DFT results

WC predicts that trigonal ZrHfCAs (P3m1) has a density of states N(E) averaged over approximately EF ± 0.2 eV of 0.654 states/eV per atom and a ⟨vF⟩ of 3.041 10⁵ m/s.
PBE+D3(BJ) predicts that a sheet of CoO2 (two layers, turned 180°, O over O) has a density of states N(E) averaged over approximately EF ± 0.2 eV of 0.745 states/eV per atom, a spin polarisation in the vicinity of the Fermi level of -77.19 %, a largest atomic spin magnetic moment of 0.744 Bohr magnetons and a bilayer binding energy of 0.236 J/m2.
r2SCAN predicts that rhombohedral NbHfO4 (R-3m) has a density of states N(E) averaged over approximately EF ± 0.2 eV of 0.978 states/eV per atom.
PBE+SOC predicts that face-centered cubic gold (at 6 GPa) has a density of states N(E) averaged over approximately EF ± 0.2 eV of 0.288 states/eV per atom and a ⟨vF⟩ of 13.18 10⁵ m/s.
r2SCAN gives C54-titanium disilicide (+0.75% uniaxial strain along [010]) a density of states N(E) averaged over approximately EF ± 0.2 eV of 0.344 states/eV per atom, a direction-averaged ωp of 5.333 eV, a direction-averaged resistivity scaling figure of merit (ρ0λ) of 11.97 10⁻¹⁶ Ω m², an energy difference ΔE with respect to the unstrained lattice of 0.752 meV atom⁻¹ and a longitudinal stress in uniaxial tension (+) or compression (−) of 2.340 GPa. Experiment gives unstrained TiSi2 (Fddd) a plasma energy of 4.2 eV (Drude fit to optical constants).
PBE predicts that a (001) film of Cr (about 10 Å thick) (remark: doubtful) has a density of states N(E) averaged over approximately EF ± 0.2 eV of 1.307 states/eV per atom.
LDA predicts that α-MoB2 (P6/mmm) (at 15 GPa) has a density of states N(E) averaged over approximately EF ± 0.2 eV of 0.459 states/eV per atom and a ⟨vF⟩ of 6.856 10⁵ m/s.
PBEsol gives HfNi2Si2 (I4/mmm) a density of states N(E) averaged over approximately EF ± 0.2 eV of 0.522 states/eV per atom, a Hill-averaged shear modulus GH of 83.49 GPa, an aggregate Young's modulus Y (VRH) of 218.5 GPa, a single-crystal elastic constant C11 of 269.2 GPa, a single-crystal elastic constant C12 of 128.7 GPa and a single-crystal elastic constant C13 of 157.0 GPa.
WC predicts that L12 Rh3Hf has a density of states N(E) averaged over approximately EF ± 0.2 eV of 0.845 states/eV per atom and a ⟨vF⟩ of 4.425 10⁵ m/s.
PW91 gives tetragonal NbTiHfN3 (I4mm) a density of states N(E) averaged over approximately EF ± 0.2 eV of 0.332 states/eV per atom.
LDA predicts that TiW2 (P-3m1) has a density of states N(E) averaged over approximately EF ± 0.2 eV of 1.018 states/eV per atom and a ⟨vF⟩ of 3.990 10⁵ m/s.
PBEsol gives trigonal Al2PbC2 (P-3m1) a density of states N(E) averaged over approximately EF ± 0.2 eV of 0.222 states/eV per atom.
revPBE gives cubic scandium trialuminide (Pm-3m) (on the lattice of RhAl3) a density of states N(E) averaged over approximately EF ± 0.2 eV of 0.257 states/eV per atom.
PBEsol predicts that hexagonal Pt2AgTi (P-6m2) (on the lattice of TiAgAl2) has a density of states N(E) averaged over approximately EF ± 0.2 eV of 0.792 states/eV per atom, a ⟨vF⟩ of 4.431 10⁵ m/s, a spin polarisation in the vicinity of the Fermi level of -5.32 %, a largest atomic spin magnetic moment of 0.347 Bohr magnetons, a direction-averaged ωp of 5.760 eV and an ab-plane unscreened plasma frequency of 6.701 eV.
AM05 predicts that hexagonal close-packed titanium (at 3 GPa) has a density of states N(E) averaged over approximately EF ± 0.2 eV of 1.033 states/eV per atom.
LDA gives gamma-titanium monoaluminide (+3% biaxial strain in the (001) plane) a density of states N(E) averaged over approximately EF ± 0.2 eV of 0.935 states/eV per atom, a ⟨vF⟩ of 3.616 10⁵ m/s, a direction-averaged ωp of 4.753 eV, an ab-plane unscreened plasma frequency of 4.950 eV, an intraband plasma frequency ωp (E ∥ c) of 4.332 eV and a direction-averaged resistivity scaling figure of merit (ρ0λ) of 8.842 10⁻¹⁶ Ω m².
r2SCAN gives Os (P63/mmc) (at 6 GPa) a density of states N(E) averaged over approximately EF ± 0.2 eV of 0.567 states/eV per atom and a ⟨vF⟩ of 8.296 10⁵ m/s.
PBE gives tetragonal W2Nb2C3 (I4/mmm) a density of states N(E) averaged over approximately EF ± 0.2 eV of 0.531 states/eV per atom.
PBEsol gives trigonal TiTaC (P3m1) (on the lattice of TaVC) a density of states N(E) averaged over approximately EF ± 0.2 eV of 0.819 states/eV per atom, a ⟨vF⟩ of 3.130 10⁵ m/s, a direction-averaged ωp of 4.694 eV, an ab-plane unscreened plasma frequency of 4.794 eV, an intraband plasma frequency ωp (E ∥ c) of 4.486 eV and a direction-averaged resistivity scaling figure of merit (ρ0λ) of 8.021 10⁻¹⁶ Ω m².
r2SCAN predicts that CsCl-type RuHf has a density of states N(E) averaged over approximately EF ± 0.2 eV of 0.176 states/eV per atom, a ⟨vF⟩ of 6.935 10⁵ m/s, a direction-averaged ωp of 4.175 eV and a direction-averaged resistivity scaling figure of merit (ρ0λ) of 23.27 10⁻¹⁶ Ω m².
r2SCAN predicts that WC-type molybdenum mononitride has a density of states N(E) averaged over approximately EF ± 0.2 eV of 0.531 states/eV per atom, a ⟨vF⟩ of 6.455 10⁵ m/s, a direction-averaged ωp of 7.764 eV, an ab-plane unscreened plasma frequency of 7.337 eV, an intraband plasma frequency ωp (E ∥ c) of 8.555 eV and a direction-averaged resistivity scaling figure of merit (ρ0λ) of 5.534 10⁻¹⁶ Ω m².
r2SCAN gives VNbC2 (P-6m2) a density of states N(E) averaged over approximately EF ± 0.2 eV of 0.562 states/eV per atom, a ⟨vF⟩ of 4.548 10⁵ m/s, a direction-averaged ωp of 5.355 eV, an ab-plane unscreened plasma frequency of 4.627 eV, an intraband plasma frequency ωp (E ∥ c) of 6.575 eV and a direction-averaged resistivity scaling figure of merit (ρ0λ) of 8.472 10⁻¹⁶ Ω m².
PBEsol gives D022 hafnium trialuminide (I4/mmm) a density of states N(E) averaged over approximately EF ± 0.2 eV of 0.314 states/eV per atom, a ⟨vF⟩ of 6.510 10⁵ m/s, a direction-averaged ωp of 4.833 eV, an ab-plane unscreened plasma frequency of 4.945 eV, an intraband plasma frequency ωp (E ∥ c) of 4.600 eV and a direction-averaged resistivity scaling figure of merit (ρ0λ) of 15.15 10⁻¹⁶ Ω m².
PW91 gives orthorhombic Sn2NiAg5 (Pmm2) a density of states N(E) averaged over approximately EF ± 0.2 eV of 0.333 states/eV per atom.